First-principles data

* calcium manganese iron germanide (CaMnFeGe$_{2}$) (I$\bar{4}$m2): PBEsol magnetic moment 0.7 μB/atom
* barium iron arsenide (BaFe$_{4}$As$_{4}$) (P4/mmm): PBEsol magnetic moment 0.0 μB/atom
* lanthanum iron phosphide (LaFe$_{2}$P$_{2}$) (I4/mmm): PBEsol magnetic moment 0.0 μB/atom
* VPd$_{3}$ intermetallic (Fmmm): PBEsol magnetic moment 0.0 μB/atom
* BaCr2O5 (Pmmn), +1.5% uniaxial strain along [001]: HSE06 magnetic moment 0.0 μB/atom
* NiO (Pm-3m): PBEsol (remark: not the ground state; doubtful: the cell isn't fully relaxed) magnetic moment 1.0 μB/atom
* CrGeO$_{4}$ (Cmmm): r2SCAN+U magnetic moment 0.3 μB/atom
* Rh$_{5}$Fe intermetallic (P4/mmm), at a pressure of 5 GPa: optB88-vdW (remark: not the ground state) magnetic moment 0.4 μB/atom
* magnesium hafnium titanium carbide (MgHfTi$_{2}$C$_{2}$) (P6$_{3}$/mmc): r2SCAN magnetic moment 0.0 μB/atom
* europium cadmium antimonide (EuCd$_{2}$Sb$_{2}$) (P$\bar{3}$m1): r2SCAN+rVV10 magnetic moment 1.4 μB/atom; vs experiment: saturation moment per atom 1.4 μB (trigonal, single crystal, in a saturating field, 2 K, isothermal magnetisation)
* Y$_{3}$Sc$_{2}$Zn$_{3}$ intermetallic (Immm): r2SCAN magnetic moment 0.0 μB/atom
* Gd$_{4}$CrOS$_{6}$ (Cc): r2SCAN magnetic moment 0.0 μB/atom